Computed values

formula	symmetry	system	functional	result	measured
claudetite (arsenic trioxide)	-	-	r2SCAN+D4	frequency of the lowest-lying optic mode at the zone centre 31 1/cm; highest zone-centre vibrational frequency including the LO shift 858 1/cm; smallest principal static dielectric constant 6.13	-
Hf2ZrS4Se2	C2/m	sheet, 2 layers	r2SCAN+D3(BJ)	cleavage energy 0.34 J m⁻²	-
NiV3S6	C2/m	-	r2SCAN meta-GGA	theoretical density 3.90 g/cm3; energy above the lowest-energy combination of other phases 67 meV per atom; cohesive energy (E_coh) 4.62 eV per atom; total density of states (TDOS) at EF 0.44 per eV per atom	-
hexagonal CuNaS	P63/mmc, hexagonal	gap: HSE06, wavelength: 589, thickness: 500	r2SCAN with spin-orbit coupling, by independent particles and with the shift to HSE06's gap	polarization-dependent absorption edge shift including spin-orbit effects 2.58 eV; linear absorption coefficient at a wavelength of 589 nm including spin-orbit effects 4.78 per μm; upper limit of solar power conversion efficiency (PCE) for a 500 nm film with SOC included 30.8 %; independent-particle electronic dielectric constant ε∞ with SOC 5.71	-
rhombohedral AgNaAs2Te4	R-3m, rhombohedral	-	r2SCAN+rVV10	theoretical density 6.14 g/cm3; energy above the lowest-energy combination of other phases 50 meV per atom; cohesive energy (E_coh) 2.76 eV per atom	-
orthorhombic PbBaLiCsO4	Cmc21, orthorhombic	-	r2SCAN meta-GGA	theoretical density 6.02 g/cm3; energy above the lowest-energy combination of other phases 90 meV per atom; cohesive energy (E_coh) 4.07 eV per atom	-
monoclinic PdNiCl4	P21/m, monoclinic	-	r2SCAN+U+rVV10	ΔEf -0.76 eV per atom	-
Ni9O10	C2/m	-	r2SCAN+U	ΔEf -1.13 eV per atom	-
SnGeSSe	R3m	(11-20) surface, 8.0 Å film	r2SCAN meta-GGA	surface electron affinity 3.84 eV	-
Cs2PoBr6	Fm-3m	-	the RPA on the volume (on PBEsol's orbitals)	V_RPA 36.64 A^3/atom	volume = 36.87 Å³/atom (diffraction)
RbKCu4Si2	R-3m	-	r2SCAN meta-GGA	total magnetic moment per atom 0.00 μ_B/atom	-
monoclinic Eu2H6BCl	Cm, monoclinic	-	r2SCAN meta-GGA	theoretical density 4.87 g/cm3; energy above the lowest-energy combination of other phases 4 meV per atom; cohesive energy (E_coh) 3.44 eV per atom	-
trigonal ordered Sc0.5In0.5N	P3m1, trigonal	-	r2SCAN+SOC	conduction-band effective mass 0.22 m_0	-
triclinic BeCO3·H2O	P1, triclinic	-	HSE06 hybrid DFT	calculated band-gap energy 7.45 eV	-
orthorhombic ScCuSrSe3	Cmcm, orthorhombic	-	vdW-DF3-opt2	calculated band-gap energy 0.65 eV	-
orthorhombic HfK2O3	Cmcm, orthorhombic	-	r2SCAN meta-GGA	ΔEf -2.72 eV per atom	-
rhombohedral C2NCl3	R3m, rhombohedral	-	r2SCAN+D4	theoretical density 1.80 g/cm3; energy above the lowest-energy combination of other phases 290 meV per atom	-
orthorhombic LaSeI	Pmmn, orthorhombic	-	DFT (PBE)	total magnetic moment per atom 0.00 μ_B/atom	-
orthorhombic Co3La2Ge5	Ibam, orthorhombic	non-spin-polarized	DFT (PBE)	average volume per atom 17.7 A^3/atom	-
wurtzite ZnS	P63mc	-	mBJ	hole effective mass (harmonic mean over directions) 0.670 m_0	hole mass = 0.49 m_e (in the basal plane, top)
L12 TaCo3	Pm-3m	+2% uniaxial strain along [001]	r2SCAN meta-GGA	calculated band-gap energy 0.00 eV	-
antiperovskite Sc3InB	Pm-3m	-	DFT (PBEsol)	lowest Γ-point phonon frequency excluding acoustic modes (imaginary reported as negative) 116.6 1/cm; electron-phonon coupling parameter 0.720; mean free path of electrons at 300 K 2.196 nm	-
trigonal C2H	P-3m1, trigonal	-	r2SCAN meta-GGA	58.4 nm reflectivity calculated with time-dependent DFT 30.1 %; 30.4 nm reflectivity calculated with time-dependent DFT 2.42 %; 1/α at 58.4 nm (TDDFT) 5.5 nm; 1/α at 30.4 nm (TDDFT) 25.8 nm	-
tetragonal PaScBa2O6	I4/m, tetragonal	-	DD-r2SCANH with spin-orbit coupling	smallest vertical gap relative to the band gap Eg, both from DD-r2SCANH 0.06 eV	-
tetragonal Tc4W	I4/m, tetragonal	-	r2SCAN meta-GGA	ΔEf 0.12 eV per atom	-
tetragonal ordered PbTe0.5S0.5	P4/mmm, tetragonal	-	DFT (PBEsol)	average volume per atom 29.7 A^3/atom	-
half-Heusler TiNiSn	F-43m	at 2.5 GPa	MACE-MPA-0 (machine-learned potential)	average volume per atom 17.2 A^3/atom	TiNiSn (F-43m) at ambient pressure: volume = 17.44 Å³/atom (diffraction)
monoclinic Rb3Lu2P3O12	C2/c, monoclinic	-	r2SCAN, of the electrons alone, at long wavelengths	refractive index 1.643; birefringence magnitude 0.029	-
orthorhombic chlorine pentafluoride	Pnma, orthorhombic	-	r2SCAN meta-GGA	theoretical density 2.51 g/cm3; energy above the lowest-energy combination of other phases -203 meV per atom; cohesive energy (E_coh) 1.61 eV per atom	-
ordered In0.75Ga0.25Se0.75Te0.125S0.125	-	2D form	MACE-MPA-0 (machine-learned potential)	enthalpy of mixing from the two-dimensional end members In3GaSe3S and In3GaSe3Te of the same structure type -0.719 meV per atom	-
orthorhombic ZrSSe	Imma, orthorhombic	(110) facet, 10.7 Å thick layer	DFT (PBE)	calculated lowest direct bandgap 0.631 eV	-
orthorhombic tin monoxide	Cmce, orthorhombic	-	r2SCAN+rVV10	conduction-band density of states effective mass 0.91 m_0; minimum directional electron effective mass 0.26 m_0; heaviest principal electron mass 0.55 m_0; energy of the next band above the CBM at the same k-point, relative to the CBM 1.26 eV; hole density-of-states effective mass 1.39 m_0; minimum eigenvalue of the hole effective-mass tensor 0.33 m_0	-